First-principles data

- GaZrSe3 in P3m1: HSE computed lowest direct bandgap 1.53 eV
- NbK₄S₂F₃ in R3m: HSE06+D3 computed lowest direct bandgap 1.47 eV, density ρ 3.41 g/cm3, energy relative to the most stable decomposition products 27 meV/atom
- Bi₂SeS₂ in Pnma: HSE computed lowest direct bandgap 1.63 eV
- Al₂MgSe₄ in R3̄m: HSE06+D3 computed lowest direct bandgap 2.26 eV, density ρ 4.08 g/cm3, energy relative to the most stable decomposition products 43 meV/atom
- ZrCuLaBa₂O₇ in I4mm: r²SCAN computed lowest direct bandgap 0.63 eV
- monoclinic CsSnCl3 in P21/c: HSE computed lowest direct bandgap 3.61 eV, computed SOC-corrected band gap 3.55 eV [experimental value: optical gap 3.33 eV (at room temperature, by UV-visible absorption spectroscopy, on a powder)]
- ZnAgSi₃P₅ in P1: HSEsol computed lowest direct bandgap 1.89 eV, density ρ 3.64 g/cm3, energy relative to the most stable decomposition products 11 meV/atom
- ordered Ba₀.₅Sr₀.₅I₂ in Pmc2₁: HSEsol computed lowest direct bandgap 4.54 eV, computed SOC-corrected band gap 4.28 eV, density ρ 4.54 g/cm3, energy relative to the most stable decomposition products 13 meV/atom
- NaLaSnI3Br3 in P3: GGA-PBE computed lowest direct bandgap 2.69 eV
- Zn₃CuBS₅ in P1: HSEsol computed lowest direct bandgap 3.29 eV, density ρ 4.22 g/cm3
- Rb4HfS4 in P-421c: GGA-PBE computed lowest direct bandgap 2.86 eV
- Bi₂LaO₄Cl in P4/mmm: HSE computed lowest direct bandgap 2.69 eV [experimental value: Bi2LaO4Cl (P21/c): band gap 2.79 eV (powder, optical absorption edge)]
- N-niobium pentoxide: HSE computed lowest direct bandgap 3.48 eV [experimental value: Nb2O5 (orthorhombic T-phase, Pbam): band gap 3.42 eV (powder, UV-vis spectroscopy)]
- DyO₂H₂Cl in P2₁/m: HSE (remark: 4f levels left out) computed lowest direct bandgap 6.17 eV
- Bi₂SrO₆ in P3̄1m: HSE computed lowest direct bandgap 2.90 eV
- ordered K₀.₅Na₀.₅HgF₃ in R3: HSE computed lowest direct bandgap 3.13 eV
- MgH2 in C2/m: HSE computed lowest direct bandgap 5.57 eV, density ρ 1.01 g/cm3 [experimental value: MgH2 (P42/mnm): density 1.45 g/cm³]
- bismuth tetratitanate in C2/c: HSE computed lowest direct bandgap 3.95 eV
- Mn₂BaSbO₆ in P1: HSE computed lowest direct bandgap 2.78 eV
- GaCaNaH₆ in F4̄3m: HSE computed lowest direct bandgap 2.70 eV
- InTaOF4 in C2: HSE computed lowest direct bandgap 4.17 eV, computed SOC-corrected band gap 3.98 eV
- Cs₃H₃S₂ in C2/m: HSE computed lowest direct bandgap 4.20 eV
- Al₄Sb₂O₉ in Pbam: HSE computed lowest direct bandgap 4.22 eV
- AgNaSe in Cmcm: HSE computed lowest direct bandgap 2.80 eV, density ρ 4.88 g/cm3
- stannite copper cadmium tin sulfide in I4̄2m: r²SCAN computed lowest direct bandgap 0.29 eV [experimental value: band gap 1.38 eV (tetragonal)]
- Li2SiF6 in P312: r2SCAN0 computed lowest direct bandgap 12.66 eV, density ρ 3.03 g/cm3, energy relative to the most stable decomposition products 23 meV/atom [experimental value: Li2SiF6 (trigonal, P321): density 2.914 g/cm³ (X-ray density)]
- GaNi₂Zr₂Sb in P4̄m2: HSE computed lowest direct bandgap 0.30 eV
- BaCuScTe3 in Cmcm: HSE computed lowest direct bandgap 1.26 eV
- TaSmRa₂O₆ in Fm3̄m: HSE (remark: 4f levels left out) computed lowest direct bandgap 4.99 eV
- TeOF₂ in P2₁: HSE computed lowest direct bandgap 5.78 eV
- HfLu₂CaO₆ in R3: HSE computed lowest direct bandgap 6.18 eV
- zirconium triselenide in P2₁/m: HSE computed lowest direct bandgap 1.38 eV